{"compound": "Co2AlSi", "space_group": "Fm-3m", "method": "r²SCAN", "local magnetic moment on Co [μ_B]": 0.74, "local magnetic moment on Al [μ_B]": -0.03}
{"compound": "Co3OF5", "space_group": "P-1", "method": "r2SCAN+U", "local magnetic moment on O [μ_B]": 0.34}
{"compound": "Na2Co(NO3)4", "space_group": "P21/c", "method": "r2SCAN+U", "local magnetic moment on Co [μ_B]": 2.59}
{"compound": "La2ZnIrO6", "space_group": "R-3", "method": "r²SCAN", "local magnetic moment on Ir [μ_B]": 0.47, "experimental value": "La2ZnIrO6 (monoclinic double perovskite, P21/c): ordered moment 0.87 μB (for Ir, 1.8 K, neutron powder diffraction)"}
{"compound": "LiMn3Br8", "space_group": "R-3m", "method": "r2SCAN+U+rVV10", "local magnetic moment on Mn [μ_B]": 4.42}
{"compound": "Ag2MnF6", "space_group": "C2/m", "method": "r2SCAN+U", "local magnetic moment on Mn [μ_B]": 2.58}
{"compound": "La2Ni8RhAl", "space_group": "Cmmm", "method": "r²SCAN", "local magnetic moment on La [μ_B]": -0.04, "local magnetic moment on Rh [μ_B]": 0.29}
{"compound": "ordered Sr0.875Ca0.125", "space_group": "Fm-3m", "method": "r²SCAN", "local magnetic moment on Ca [μ_B]": 0.07}
{"compound": "Pb2CuCl6", "space_group": "P21/c", "method": "r2SCAN+rVV10", "local magnetic moment on Cu [μ_B]": 0.58}
{"compound": "TiTaVIr", "space_group": "F-43m", "method": "r²SCAN", "local magnetic moment on Ti [μ_B]": -0.23, "local magnetic moment on Ta [μ_B]": -0.12, "local magnetic moment on V [μ_B]": 1.17, "local magnetic moment on Ir [μ_B]": 0.06}
{"compound": "Mn2RhGe", "space_group": "F-43m", "method": "r²SCAN", "local magnetic moment on Rh [μ_B]": 0.03, "local magnetic moment on Ge [μ_B]": 0.05}
{"compound": "C20H20CoN6O10", "space_group": "P-1", "method": "r2SCAN+rVV10", "local magnetic moment on Co [μ_B]": 2.58}
{"compound": "Na2Cr2PaS6", "space_group": "C2/m", "method": "r²SCAN", "local magnetic moment on Cr [μ_B]": 3.03, "local magnetic moment on Pa [μ_B]": 0.45}
{"compound": "FeCo7", "space_group": "Fmmm", "method": "r²SCAN", "local magnetic moment on Fe [μ_B]": 2.91}
{"compound": "CeTh3Bi4", "space_group": "Cmmm", "method": "r2SCAN+rVV10", "local magnetic moment on Ce [μ_B]": 1.09}
{"compound": "RbPuTiBr6", "space_group": "C2/c", "method": "r2SCAN+U", "local magnetic moment on Pu [μ_B]": 4.85, "local magnetic moment on Ti [μ_B]": 1.63}
{"compound": "Co2Pd9Au", "space_group": "P4/mmm", "method": "r²SCAN", "local magnetic moment on Co [μ_B]": 2.35}
{"compound": "HgNpS2", "space_group": "P-3m1", "method": "r2SCAN+rVV10", "local magnetic moment on Np [μ_B]": 2.97, "local magnetic moment on S [μ_B]": -0.10}
{"compound": "Li2VF6", "space_group": "P42/mnm", "method": "r2SCAN+U", "local magnetic moment on V [μ_B]": 0.78}
{"compound": "MnNpBr5", "space_group": "C2/c", "method": "r2SCAN+U+rVV10", "local magnetic moment on Mn [μ_B]": 4.44, "local magnetic moment on Np [μ_B]": 3.78}
{"compound": "Mn2Cr(PO4)3", "space_group": "C2/c", "method": "r2SCAN+U", "local magnetic moment on Cr [μ_B]": 2.49}
{"compound": "BaSr2CuF8", "space_group": "P-1", "method": "r²SCAN", "local magnetic moment on Cu [μ_B]": 0.76}
{"compound": "Li2PuF8", "space_group": "I4/mmm", "method": "r2SCAN+U", "local magnetic moment on Pu [μ_B]": 2.08, "local magnetic moment on F [μ_B]": -0.05}
{"compound": "SrCuPu2N4", "space_group": "Cmcm", "method": "r²SCAN", "local magnetic moment on Cu [μ_B]": -0.18, "local magnetic moment on Pu [μ_B]": 3.43}
{"compound": "CsSrPuBr6", "space_group": "P-31c", "method": "r2SCAN+U", "local magnetic moment on Pu [μ_B]": 4.81}
{"compound": "RbCoIrCl6", "space_group": "C2", "method": "r2SCAN+U+rVV10", "local magnetic moment on Co [μ_B]": 2.67}
{"compound": "K2CaNpSe4", "space_group": "P2/m", "method": "r2SCAN+rVV10", "local magnetic moment on Np [μ_B]": 3.06}
{"compound": "EuRhGeH", "space_group": "P4/nmm", "method": "r²SCAN", "local magnetic moment on Eu [μ_B]": 6.52}
{"compound": "Nb3Co8Zn", "space_group": "R3m", "method": "r²SCAN", "local magnetic moment on Zn [μ_B]": -0.03}
{"compound": "MnNi2", "space_group": "C2/m", "method": "r²SCAN", "local magnetic moment on Mn [μ_B]": 3.58}
{"compound": "Rb3CaCu2F9", "space_group": "P-3m1", "method": "r²SCAN", "local magnetic moment on Cu [μ_B]": 0.77}
{"compound": "RhPdPt4", "space_group": "Fddd", "method": "r²SCAN", "local magnetic moment on Rh [μ_B]": 0.94, "local magnetic moment on Pd [μ_B]": 0.32}